Sc2Cr2O7 (C2/m) was studied in r2SCAN+U, where its D$_{calc}$ equals 3.69 g cm⁻³ and its decomposition energy (negative if stable) equals 71 meV atom⁻¹.
MnCo (R-3m) (+1% uniaxial strain along [11-20]) was studied in MEAM (force field), where its elastic strain energy equals 0.620 meV atom⁻¹ and its uniaxial stress (tension positive) equals 1.689 GPa.
A neutral native Ta interstitial in TaSi$_{5}$Ge$_{6}$ (P-4m2, no. 115) (24-atom cell, from the pure elements) was studied in LDA (remark: doubtful: it includes the strain energy of another functional's geometry), where its formation enthalpy equals -0.6 eV.
Within PBE, TaRh$_{2}$B$_{2}$ (P3$_{1}$, no. 144) is found to have a D$_{calc}$ of 11.01 g cm⁻³, a decomposition energy (negative if stable) of 227 meV atom⁻¹, an atomization energy per atom of 6.76 eV/atom and a DOS at the Fermi level of 0.45 per eV per atom.
bismuth oxysulfide (P-3m1, no. 164) was studied in PBEsol, where its B$_{0}$ equals 107 GPa.
Si, doped with 10^19.8 cm⁻³ Ga, grown at 1200 °C was studied in VASP (PBEsol with hybrid band edges), where its log10 of the p-type carrier density in 1/cm³ equals 19.80, its acceptor level measured from the valence-band edge equals 0.0431 eV and its supersaturation expressed as a chemical potential difference equals -0.137 eV.
Ca$_{2}$PbS$_{3}$ (P-3m1, no. 164) was studied in r2SCAN, where its D$_{calc}$ equals 4.36 g cm⁻³, its decomposition energy (negative if stable) equals 16 meV atom⁻¹ and its atomization energy per atom equals 4.49 eV/atom.
Within r2SCAN+U, Ni$_{7}$O$_{8}$ (C2/m, no. 12) is found to have a net magnetization of 0.0 μB per atom.
Within r2SCAN, TiWN$_{2}$ (P6$_{3}$/mmc, no. 194) is found to have a D$_{calc}$ of 10.92 g cm⁻³, an atomization energy per atom of 6.65 eV/atom and a DOS at the Fermi level of 0.31 per eV per atom.
CrMoF$_{6}$ (P2$_{1}$/c, no. 14) was studied in r2SCAN+U, where its D$_{calc}$ equals 4.25 g cm⁻³ and its decomposition energy (negative if stable) equals 15 meV atom⁻¹.
Within r2SCAN, InGa3Se6 (P1) is found to have a D$_{calc}$ of 4.96 g cm⁻³, a decomposition energy (negative if stable) of 15 meV atom⁻¹ and an atomization energy per atom of 3.30 eV/atom.
Experiment gives unstrained Ag2F (P-3m1) a resistivity of 90.9 μΩ cm (in the basal plane, 295 K, conductivity, along metallic layers). Within PBEsol, anti-CdI2-type silver subfluoride (+2% uniaxial strain along [1-100], other dimensions held) is found to have an intrinsic resistivity at 300 K of 16 μΩ·cm.
K$_{2}$InBrCl$_{2}$ (Immm, no. 71) was studied in optB86b-vdW, where its D$_{calc}$ equals 2.92 g cm⁻³.
Mg$_{5}$S$_{3}$Cl$_{4}$ (C2/m, no. 12) was studied in HSE06, where its calculated minimum direct band gap equals 4.97 eV.
Within PBE, CeTa2O6 (Pmma) is found to have a maximum on-site magnetic moment of 1.04 μB, a μ$_{0M}$ of 0.00 T, a modulus of the electron spin polarization P(E$_{F}$) of 0.0 % and an energy gain of the FM state over the most stable alternative spin configuration of -5 meV per magnetic atom.
palladium monotelluride (Fm-3m, no. 225) was studied in PBEsol, where its net magnetization equals 0.0 μB per atom.
Tl$_{2}$CoI$_{4}$ (P2$_{1}$, no. 4) was studied in r2SCAN, where its E$_{f}$ equals -0.6 eV/atom.
BaCa$_{2}$Ti$_{2}$H$_{14}$ (I4/mmm, no. 139) was studied in the static χ⁽²⁾, static, by perturbation theory, where its static SHG d$_{max}$ (parallel polarizations) equals 0.00 pm/V and its powder average of the second-order non-linear coefficient d at zero frequency equals 0.00 pm/V.
Within r2SCAN+U, Na$_{4}$Lu$_{3}$FeO$_{8}$ (C2/m, no. 12) is found to have a D$_{calc}$ of 6.66 g cm⁻³ and a decomposition energy (negative if stable) of 23 meV atom⁻¹.
In the lab, SrO (Fm-3m) shows a band gap of 5.8 eV. Within HSE06@PBE, rock-salt strontium oxide is found to have a calculated VBM–CBM gap of 5.0 eV.
PtRuF$_{6}$ (R-3, no. 148) was studied in r2SCAN linear response, where its linear-response magnon bandwidth W equals 136 meV, its Weiss temperature from linear-response exchange parameters equals -227 K and its magnon velocity from linear response equals 37.8 km/s.
Measurements on LaP (Fm-3m) at ambient pressure find a volume of 27.18 Å³/atom (diffraction). rock-salt lanthanum phosphide (Fm-3m, no. 225) (at 8 GPa) was studied in PBE+rVV10L, where its atomic volume equals 25 Å³/atom.
Pt$_{3}$Ga$_{2}$Al$_{3}$Si (P3m1, no. 156) was studied in r2SCAN, where its net magnetization equals 0.0 μB per atom.
Within PBEsol, IrMnCoSi (F-43m, no. 216) is found to have a calculated VBM–CBM gap of 0.0 eV.
Within r2SCAN, Ta2VB6 (P6/mmm) is found to have an E$_{f}$ of -0.7 eV/atom.
Y$_{2}$RhB$_{6}$ (Pmma, no. 51) was studied in PBEsol, at 300 K with vibrations, where its PBEsol volume at 300 K including vibrational effects equals 10.66 Å³/atom.
Al$_{2}$Ga$_{2}$P$_{2}$AsSb (C2, no. 5) (1 + 1 superlattice) was studied in GFN1-xTB (tight binding), where its atomic volume equals 23 Å³/atom.
ζ′-Au$_{5}$Sn was studied in r2SCAN, where its mean density of states in a window of roughly ±0.2 eV centred on E$_{F}$ equals 0.264 states/eV per atom, its Drude ħω_p (rms average over x, y and z) equals 6.566 eV, its unscreened plasma energy in the basal plane equals 6.859 eV, its Drude plasma energy ħω_p along the c axis equals 5.940 eV, its directionally averaged resistivity–mean free path product equals 12.42 10⁻¹⁶ Ω m² and its in-plane ρ$_{0}$ × λ (⊥ c) equals 11.23 10⁻¹⁶ Ω m².
Within PBE0@PBE, potassium nitrite (Cm, no. 8) is found to have a calculated lowest direct bandgap of 5.394 eV.
Within PBEsol, TaW$_{2}$(100) surface (Fmmm, no. 69) (6.4 Å film) (remark: doubtful: the cell's symmetry or starting geometry may have kept it from a lower structure) is found to have a workfunction of 4.2 eV.
Measurements on CdIn2S4 (Fd-3m) find a density of 5 g/cm³. Within r2SCAN+rVV10, cadmium indium sulfide (Fd-3m, no. 227) is found to have a D$_{calc}$ of 4.86 g cm⁻³, a decomposition energy (negative if stable) of -43 meV atom⁻¹ and an atomization energy per atom of 3.52 eV/atom.
TlYb2AsTe4 (Cmm2) was studied in r2SCAN, where its atomic volume equals 31 Å³/atom.